Ti4RuAg (space group P4/mmm, #123) by r2SCAN -> electronic DOS in a window of about ±0.2 eV centered on the Fermi energy 0.522 states/eV per atom, orientationally averaged unscreened plasma frequency 3.430 eV, Drude plasma frequency for light polarized in the basal plane 3.848 eV, c-axis Drude plasma frequency 2.383 eV, ρ × λ (directional average) 17.58 10⁻¹⁶ Ω m², in-plane ρλ product 13.91 10⁻¹⁶ Ω m²
Al2GeSe (space group I-42d, #122) by r2SCAN -> VBM-referenced center of mass of the occupied Se 4p partial DOS -3.99 eV
Ba2BiCuO6 (space group I4/mmm, #139) by r2SCAN -> Bader partial charge averaged over Ba sites 1.60 e, Bader partial charge averaged over Bi sites 2.50 e, Bader partial charge averaged over Cu sites 1.37 e, Bader partial charge averaged over O sites -1.18 e
LaMgRuIn3 (space group Pmma, #51) by r2SCAN -> cell volume per atom 22.9 Å3/atom
WPdPt14 (space group P4/mmm, #123) by r2SCAN -> ⟨ε2^inter⟩ (800–2500 nm) 83
stannite Cu2ZnGeSe4 (space group I-42m) by HSE06 -> calculated minimum direct energy gap 0.81 eV, calculated band gap in the presence of spin-orbit coupling 0.72 eV, calculated direct gap Eg,dir with spin-orbit coupling included 0.72 eV; vs observed: Cu2ZnGeSe4 (tetragonal): band gap 1.63 eV; Cu2ZnGeSe4 (I-4): band gap 1.38 eV (powder, diffuse reflectance)
Mg5Zn3 (space group I4/mmm) by r2SCAN -> plasma frequency ωp 7.64 eV, vF,rms 11.5 ×10⁵ m/s, product of resistivity and mean free path 10.1 ×10⁻¹⁶ Ω m², min. plasma freq. 7.58 eV, maximum plasma frequency 7.74 eV, electrical resistivity times electron mean free path (ρ·λ) for transport along the best axis 10.0 ×10⁻¹⁶ Ω m²
CrCuPd6 (space group P4/mmm, #123) by optB88-vdW (remark: not the ground state) -> magnetic moment per atom 0.35 μB/atom